[r²SCAN] orthorhombic Pd2NiAs2 (Ibam, No. 72) (remark: metallic, and in good metals electrons carry most of the heat): ratio of bulk modulus to shear modulus = 2.60, longitudinal sound velocity = 4.80 km s⁻¹, v_t = 2.42 km s⁻¹, average speed of sound = 2.71 km s⁻¹, Debye temperature θ_D = 325 K, minimum lattice thermal conductivity κ_min = 0.87 W m⁻¹ K⁻¹
[r2SCAN+U+rVV10] Mn2RhO6 (P-31m): net spin moment = 0.6 μB/atom
[r²SCAN] monoclinic K3InAs2O8 (C2/m, No. 12): electron DOS mass m_de = 0.48 m0, conduction band effective density of states N_c at room temperature = 8.3e+18 cm⁻³, energy separation between the two lowest conduction bands = 2.12 eV, effective mass of holes = 2.6 m0, DOS effective mass m*_DOS (holes) = 3.3 m0, effective density of states in the valence band at room temperature = 1.5e+20 cm⁻³
[r2SCAN+U] tetragonal MoAcO4 (I41/a, No. 88): net spin moment = 0.0 μB/atom
[evGW0@r2SCAN] monoclinic HfH2Se2 (C2/m, No. 12): calculated band gap = 1.8 eV
[r²SCAN] AuSbOSe (P21), 121Sb Mössbauer spectrum: mean isomer shift δ with respect to InSb = -4.67 mm/s
[HSE] orthorhombic Cd2Na2F7 (Cmmm, No. 65): calculated single-spin-channel band gap = 6.54 eV
[r²SCAN] tetragonal In8PtCa2 (P4/mmm, No. 123): ΔH_f = -0.5 eV/atom
[r²SCAN] orthorhombic CuCaF4 (Pnc2, No. 30): volume per atom = 12 Å³ per atom [expt.: CuCaF4 (I4/mcm): volume = 12.43 Å³/atom (diffraction)]
[HSE] okayamalite (Ca2B2SiO7): volume per atom = 10 Å³ per atom [expt.: volume = 10.19 Å³/atom (diffraction)]
[r2SCAN+rVV10] Cd2SnGeAs4 (I-4): calculated E_g (direct) = 0.07 eV, calculated band-gap energy (incl. SOC) = 0.00 eV
[r²SCAN] cubic ThB12 (Fm-3m, No. 225), (311) face: γ_surf = 2.8 J/m^2
[r2SCAN+U] tetragonal Cu2BiAgF8 (I422, No. 97): occupation n_3d per Cu atom = 9.1, centroid of the occupied Cu 3d PDOS (E_VBM = 0) = -3.93 eV, occupation n_2p per F atom = 5.7, centroid of the occupied F 2p PDOS (E_VBM = 0) = -4.04 eV
[HSE] PbTe (Cmcm): calculated E_g (direct) = 1.40 eV, calculated band-gap energy (incl. SOC) = 0.30 eV, calculated minimum direct band gap with spin-orbit coupling = 0.77 eV [expt.: PbTe (phase not stated): band gap = 0.29 eV (298 K, direct, at L, optical absorption); PbTe (rocksalt, Fm-3m): smallest direct gap = 0.32 eV (300 K, direct)]
[r²SCAN] monoclinic Ag2SiS3 (P21/c, No. 14) (remark: without LO-TO splitting): ω_max(Γ) = 592 cm^-1
[r2SCAN and r2SCAN+rVV10] monoclinic V2BaF12 (C2, No. 5): refractive index n for polarisation along θ = 22° from z, φ = 0° from x = 1.578, refractive index n for polarisation along θ = 68° from z, φ = 180° from x = 1.581, refractive index for polarisation parallel to the b-axis = 1.585
[r2SCAN+SOC] monoclinic Cu2Ba2O3 (C2/m, No. 12), hole transport (remark: The holes are so heavy that they may hop rather than move in bands, which the calculation assumes): S at carrier concentration 1e+18 cm⁻³ and T = 900 K = 878 μV/K, S at carrier concentration 1e+19 cm⁻³ and T = 900 K = 680 μV/K, S at carrier concentration 1e+20 cm⁻³ and T = 900 K = 481 μV/K, S at carrier concentration 1e+21 cm⁻³ and T = 900 K = 281 μV/K
[r2SCAN+rVV10 shifted to the HSE06 gap] C6H15Cl2N (P-1): static refractive index n(0) = 1.60, electronic dielectric constant = 2.56, RI at 589 nm = 1.61, static electronic birefringence = 0.051, birefringence Δn at 589 nm = 0.054, ν_d = 61
[optB88-vdW] Ca3PdCu (P21/m): density of states within about 0.2 eV of the Fermi energy = 0.469 states/eV per atom
[r2SCAN+rVV10] monoclinic C6H24F6N2O2Sn (C2/m, No. 12): electric field gradient V_zz at O = -13.4 ×10²¹ V/m², η_Q(O) = 0.80, size of the O NMR quadrupolar coupling C_Q = 8.27 MHz, highest nuclear quadrupole resonance frequency of oxygen = 2.26 MHz
[r²SCAN] tetragonal ZnCu5Mg2 (P4/mmm, No. 123): elastic stiffness C11 = 187 GPa, elastic stiffness C12 = 31.6 GPa, elastic stiffness C13 = 102 GPa, elastic stiffness C33 = 115 GPa, elastic stiffness C44 = 80.7 GPa, elastic stiffness C66 = 10.0 GPa
[r²SCAN] trigonal NiEuIO6 (P312, No. 149): DOS at E_F = 0.35 per eV per atom
[r2SCAN+rVV10] InP: bulk modulus B = 71 GPa [expt.: bulk modulus = 71 GPa (cubic)]
[r²SCAN] cubic BAs (remark: without LO-TO splitting): ω_max(Γ) = 697 cm^-1 [expt.: highest zone-centre phonon = 697.7 cm⁻¹ (zinc blende, single crystal, Raman spectroscopy)]
[r²SCAN] rhombohedral GaCuNiLa (R3m, No. 160): electric field gradient V_zz at La = -8.32 ×10²¹ V/m², η_Q(La) = 0.00, size of the La NMR quadrupolar coupling C_Q = 41.4 MHz, highest nuclear quadrupole resonance frequency of lanthanum = 8.88 MHz, electric field gradient V_zz at Ni = 7.33 ×10²¹ V/m², η_Q(Ni) = 0.00
[r²SCAN] orthorhombic La4O4Se2S (Amm2, No. 38): maximum polar-mode LO frequency ω_LO = 516 cm^-1
[r²SCAN] Mg2ZnO3 (Immm), at 2 GPa: direction-averaged lattice contribution to the thermal conductivity at room temperature = 21.24 W m⁻¹ K⁻¹, orientation-averaged phonon thermal conductivity at room temperature for isotopically pure material = 21.86 W m⁻¹ K⁻¹
[r2SCAN+rVV10] triclinic C13H9I4N (P-1, No. 2): mean atoms-in-molecules (AIM) charge on C = 0.08 e, mean atoms-in-molecules (AIM) charge on H = 0.11 e, mean atoms-in-molecules (AIM) charge on N = -1.37 e, mean atoms-in-molecules (AIM) charge on I = -0.14 e
[r²SCAN] trigonal Na2SO3 (P-3, No. 147): largest principal value of the r2SCAN BTE lattice thermal conductivity tensor at room temperature = 1.27 W m⁻¹ K⁻¹
[r2SCAN+rVV10] triclinic AsTe (P-1, No. 2): phonon free energy F_ph(50 K) = 20 meV atom⁻¹, phonon free energy F_ph(100 K) = 12 meV atom⁻¹, phonon free energy F_ph(200 K) = -19 meV atom⁻¹, phonon free energy F_ph(298 K) = -60 meV atom⁻¹, phonon free energy F_ph(600 K) = -232 meV atom⁻¹, phonon free energy F_ph(1000 K) = -519 meV atom⁻¹
[HSE] Zn4SeSPo2 (I-4): min. optical phonon freq. at Γ (imag. as negative) = 52.19 cm^-1
[GGA-PBEsol] hafnon (HfSiO4), +3% shear strain between [110] and [001]: strain energy E_s = 3.351 meV atom⁻¹, shearing stress (τ) = 3.369 GPa